First-principles data

CoRh4ZnGa2 (space group P4/mmm); r2SCAN meta-GGA; energy above hull: 18 meV/atom; cohesive energy: 4.73 eV/atom; states at Fermi level: 0.32 per eV per atom; unenhanced Sommerfeld coefficient: 6.00 mJ/(mol K²); density: 10.57 g/cm³
tetragonal Y2Cu3InGa4 (space group P-4m2); r2SCAN meta-GGA; energy above hull: 22 meV/atom; cohesive energy: 3.86 eV/atom; states at Fermi level: 0.32 per eV per atom; unenhanced Sommerfeld coefficient: 7.5 mJ/(mol K²); density: 7.07 g/cm³
Ba2TeS (space group R-3m); r²SCAN+rVV10; vibrational entropy (50 K): 30.8 J/(mol K); vibrational entropy (100 K): 78.0 J/(mol K); vibrational entropy (200 K): 139.6 J/(mol K); vibrational entropy (298 K): 178.0 J/(mol K); vibrational entropy (600 K): 246.8 J/(mol K); vibrational entropy (1000 K): 297.6 J/(mol K)
tetragonal CaLaRh5As2 (space group P4/mmm); r2SCAN meta-GGA; energy above hull: 58 meV/atom; cohesive energy: 5.07 eV/atom; states at Fermi level: 0.42 per eV per atom; unenhanced Sommerfeld coefficient: 9.00 mJ/(mol K²); density: 8.73 g/cm³
orthorhombic HgZn3O4 (space group Pmn2_1); r2SCAN meta-GGA; volume at 300 K: 13.14 Å³/atom; density at 300 K: 7.28 g/cm³; static bulk modulus: 134 GPa; bulk modulus at 0 K: 131 GPa; bulk modulus at 300 K: 130 GPa; heat capacity at constant pressure at 300 K: 165.6 J/(mol K)
tetragonal EuCr2As2 (space group I4/mmm); r2SCAN meta-GGA; energy above hull: 0.0 meV/atom; cohesive energy: 3.70 eV/atom; states at Fermi level: 0.69 per eV per atom; unenhanced Sommerfeld coefficient: 8.15 mJ/(mol K²); density: 6.75 g/cm³
Ba2LaCu3O7 (space group Pmmm); r2SCAN meta-GGA; energy above hull: 5 meV/atom; cohesive energy: 5.07 eV/atom; states at Fermi level: 0.23 per eV per atom; unenhanced Sommerfeld coefficient: 7.0 mJ/(mol K²); density: 6.64 g/cm³
monoclinic TaNbCr3Co (space group P2/m), 1 + 1 superlattice; PBEsol+DMFT; electronic heat capacity coefficient γ: 32.466 mJ/(mol K²)
monoclinic YIrZn11 (space group C2/m); r2SCAN meta-GGA; energy above hull: 29 meV/atom; cohesive energy: 2.38 eV/atom; states at Fermi level: 0.32 per eV per atom; unenhanced Sommerfeld coefficient: 9.8 mJ/(mol K²); density: 8.41 g/cm³; formation energy with spin-orbit coupling: -0.266 eV/atom
trigonal HfTiOS (space group P-3m1); PBEsol+DMFT; electronic heat capacity coefficient γ: 10.244 mJ/(mol K²)
body-centered cubic La; r2SCAN meta-GGA; energy above hull: 102 meV/atom; cohesive energy: 3.83 eV/atom; states at Fermi level: 1.46 per eV per atom; unenhanced Sommerfeld coefficient: 3.45 mJ/(mol K²); density: 6.03 g/cm³; vs experiment: density = 5.97 g/cm³ (bcc); La (P63/mmc): Sommerfeld coefficient = 9.45 mJ/(mol K²); La (hexagonal, P63/mmc): cohesive energy = 4.47 eV per atom
Zr5Te4 (space group I4/m); r2SCAN meta-GGA; isochoric heat capacity (50 K): 77.4 J/(mol K); isochoric heat capacity (100 K): 159.3 J/(mol K); isochoric heat capacity (200 K): 204.3 J/(mol K); isochoric heat capacity (298 K): 215.1 J/(mol K); isochoric heat capacity (600 K): 222.3 J/(mol K); isochoric heat capacity (1000 K): 223.2 J/(mol K)
orthorhombic FeNi2Rh3 (space group Cmmm); r2SCAN meta-GGA; energy above hull: 60 meV/atom; cohesive energy: 5.08 eV/atom; states at Fermi level: 0.83 per eV per atom; unenhanced Sommerfeld coefficient: 11.70 mJ/(mol K²); density: 10.49 g/cm³
amorphous Hf0.83Ti0.09Zr0.08O2; r²SCAN+rVV10 (remark: a learned potential made the glass); vibrational entropy at 300 K: 2.41 k_B per atom; zero-point energy: 68.2 meV/atom
double perovskite Ba2MgTeO6; r2SCAN meta-GGA; isochoric heat capacity (50 K): 33 J/(mol K); isochoric heat capacity (100 K): 89 J/(mol K); isochoric heat capacity (200 K): 163 J/(mol K); isochoric heat capacity (298 K): 199 J/(mol K); isochoric heat capacity (600 K): 234 J/(mol K); isochoric heat capacity (1000 K): 244 J/(mol K)
tetragonal NiIr2Cu (space group P4mm); r2SCAN meta-GGA; energy above hull: 74 meV/atom; cohesive energy: 5.64 eV/atom; states at Fermi level: 0.92 per eV per atom; unenhanced Sommerfeld coefficient: 8.64 mJ/(mol K²); density: 16.56 g/cm³; formation energy with spin-orbit coupling: 0.057 eV/atom